- Mg$_3$TeO$_6$ (space group R-3), free holes: r2SCAN + SOC (remark: The holes are so heavy that they may hop rather than move in bands, which the calculation assumes) thermoelectric power (TEP) at 600 K with doping of 1e+18 per cubic centimetre 824 uV/K, thermoelectric power (TEP) at 600 K with doping of 1e+19 per cubic centimetre 626 uV/K, thermoelectric power (TEP) at 600 K with doping of 1e+20 per cubic centimetre 427 uV/K, thermoelectric power (TEP) at 600 K with doping of 1e+21 per cubic centimetre 227 uV/K
- Nd2InNO3 (space group I4mm): DFT-PBEsol atomic volume 15 Å3/atom
- rubidium silver chloride RbAg$_2$Cl$_3$, (010)-oriented film, film thickness ~8 Å, plane indexed on the ordered lattice: SCAN+rVV10 IP 5.8 eV
- Hf3Si (space group Pm-3n): DFT (LDA) (remark: doubtful: it includes the strain energy of another functional's geometry) formation energy per atom -0.3 eV per atom
- AuCu3-type LaPd$_3$(110) surface, terminated by a half layer of Pd over LaPd: DFT-r2SCAN shift of the outer Pd atoms toward the vacuum, relative to the slab midplane -0.30 Å
- CdZn$_3$S$_2$Te$_2$ (space group P-4m2), As substituting for S (AsS), site fraction 1/8: DFT-r2SCAN energy of substitution 2.1 eV
- solid solution of lithium in titanium: DFT-r2SCAN change in stacking fault energy per unit solute concentration -0.380 mJ/m² per at.%, SFE of the solute-free matrix 349.498 mJ/m², lattice volume expansion per solute atom -1.914 Å3
- Heusler Co$_2$MnGa (space group Fm-3m): DFT-r2SCAN largest atom-resolved magnetic moment 2.95 μB, μ_0M_s 1.12 T, abs(P(E$_F$)) 20 %, min(E$_{non}$-FM) − E$_{FM}$ 25 meV per magnetic atom; vs experimental value: ordered moment 3 μB (L21, for Mn), saturation moment per atom 1.012 μB (L21 full Heusler (Cu2MnAl type), magnetometry)
- lanthanum molybdenum oxide La$_6$MoO$_{12}$ (space group R-3), Mo vacancy (VMo): r2SCAN with HSE06 band edges (+/0) level relative to the valence band maximum 1.48 eV, (+/0) level's depth below the conduction band minimum 2.24 eV, (0/2-) level relative to the valence band maximum 1.60 eV, (0/2-) level's depth below the conduction band minimum 2.12 eV, (2-/3-) level relative to the valence band maximum 1.83 eV, (2-/3-) level's depth below the conduction band minimum 1.89 eV
- francium rubidium palladium fluoride FrRb$_2$PdF$_5$ (space group P4/mbm): r2SCAN shifted to the HSE06 gap direct absorption onset at α = 1 μm⁻¹ 4.74 eV, theoretical absorption edge offset above E$_g$ 0.07 eV, direct absorption onset at α = 10 μm⁻¹ 7.29 eV, direct optical absorption coefficient α at λ = 589 nm 0.00 per μm, maximum theoretical PV efficiency for a 0.5-micrometer-thick absorber (direct absorption only) 0.0 %
- spinel MgGa$_2$O$_4$, 600 K: DFT-r2SCAN upper cut-off frequency enclosing 50% of the integrated spectral thermal conductivity κ(ω) for 100 nm grains 97 1/cm, upper cut-off frequency enclosing 90% of the integrated spectral thermal conductivity κ(ω) for 100 nm grains 283 1/cm
- OsSbTe (space group P21/c): DFT-r2SCAN centre of the most intense infrared absorption band 190 1/cm, intensity of the strongest IR band 284 km/mol, ΣI_IR 1142 km/mol, highest polar longitudinal optical phonon frequency 249 1/cm
- magnesium beryllium nitride MgBe$_2$N$_2$ (space group P-3m1), (0001) surface plane, terminated by Be over N: DFT-r2SCAN depth of empty surface states below the conduction band minimum 1.24 eV, tensile surface stress τ averaged over in-plane directions 4.8 N/m
- Pd$_3$Au$_3$Ag$_3$In$_4$Sn$_2$ (space group R3): PET-OMat-S (machine-learned potential) maximum phonon frequency at Γ (simulation cell) 179.0 1/cm
- FePSe (space group Immm), in the unit cell of TiPSe: PBEsol+DMFT max. long-lived d moment (PM state) 0.955 μB, largest unscreened (instantaneous) d-shell local moment 2.043 μB, mass enhancement factor 1.848
- scandium indium sulfide ScInS$_2$ (space group R-3m): DFT-r2SCAN bulk elastic modulus 53 GPa